Computed values

When C12H10Mn2N4O10 (P2_1/c) is calculated with r²SCAN+rVV10, the field gradient Vzz (Mn) is -1.99 ×10²¹ V/m², the field gradient's asymmetry (Mn) is 0.88, the quadrupole coupling size (Mn) is 15.9 MHz and the highest NQR line (Mn) is 4.28 MHz. When ScHfPd4Ga2 (P-6m2) is calculated with r²SCAN, the quadrupole coupling size (Hf) is 1060 MHz, the highest NQR line (Hf) is 227 MHz, the field gradient Vzz (Ga) is 10.8 ×10²¹ V/m², the field gradient's asymmetry (Ga) is 0.00, the quadrupole coupling size (Ga) is 44.8 MHz and the highest NQR line (Ga) is 22.4 MHz. When rubidium (Fm-3m) is calculated with r²SCAN, the colour CIELAB (L*) is 91, the colour CIELAB (a*) is 1, the colour CIELAB (b*) is 9 and the colour CIELAB (C*) is 9. We ran r²SCAN+U on TiVO3 (R3c) and found that its log moment slope with log volume is 0.54 and its hydrostatic bulk modulus is 195 GPa. We ran r²SCAN on Sc4AgAl3 (Pmmm) and found that its energy of formation is -0.42 eV/atom. We ran r²SCAN on B2 VRu (Pm-3m) (at 600 K) and found that its frequency below which heat is carried (50%) is 120 cm-1 and its frequency below which heat is carried (90%) is 226 cm-1. When K2PrSbS4 (C2) is calculated with r²SCAN+rVV10, the density is 3.58 g/cm³. When BaNi3Ga2 (P6/mmm) is calculated with r²SCAN, the phonon-limited resistivity at 300 K is 20.8 μΩ cm. When Pb3Cr2(PO4)4 (P2_1/c) is calculated with r²SCAN+U, the mean Bader basin volume (Pb) is 23.3 Å³, the mean Bader basin volume (Cr) is 7.8 Å³, the mean Bader basin volume (P) is 2.8 Å³ and the mean Bader basin volume (O) is 14.5 Å³. When LiV2CS2 (P-3m1) is calculated with r²SCAN, the energy of formation is -1.02 eV/atom. When Rb3AsF6 (R3) is calculated with r²SCAN, the calculated band gap is 5.48 eV. When BaSn2Cl6 (C2/m) is calculated with r²SCAN+rVV10, the electrons per atom (filled shells, Ba 5p) is 6.0, the band centre from the valence band top (filled shells, Ba 5p) is -11.74 eV, the electrons per atom (filled shells, Sn 5s) is 1.9, the band centre from the valence band top (filled shells, Sn 5s) is -4.29 eV, the electrons per atom (filled shells, Sn 5p) is 1.4 and the electrons per atom (filled shells, Cl 3p) is 5.5. When Cu2InBSe4 (I-4) is calculated with r²SCAN (remark: signs depend on the cell's orientation), the second-harmonic coefficient (d31) is -83.0 pm/V and the second-harmonic coefficient (d14) is -16.0 pm/V. When CaB2GeO6 (R-3) is calculated with GGA-PBEsol, the long-wavelength refractive index (mean over directions) is 1.828 and the birefringence (extraordinary less ordinary index) is -0.139. When BaAlBO3F2 (P6_3/m) is calculated with r²SCAN+D4, the calculated band gap is 7.27 eV. Experiment gives BaAlBO3F2 (P-62c) an optical gap of 7.52 eV (UV absorption edge). We ran r²SCAN+rVV10 on RbSrMgBr5 (C2/c) and found that its calculated band gap is 4.87 eV.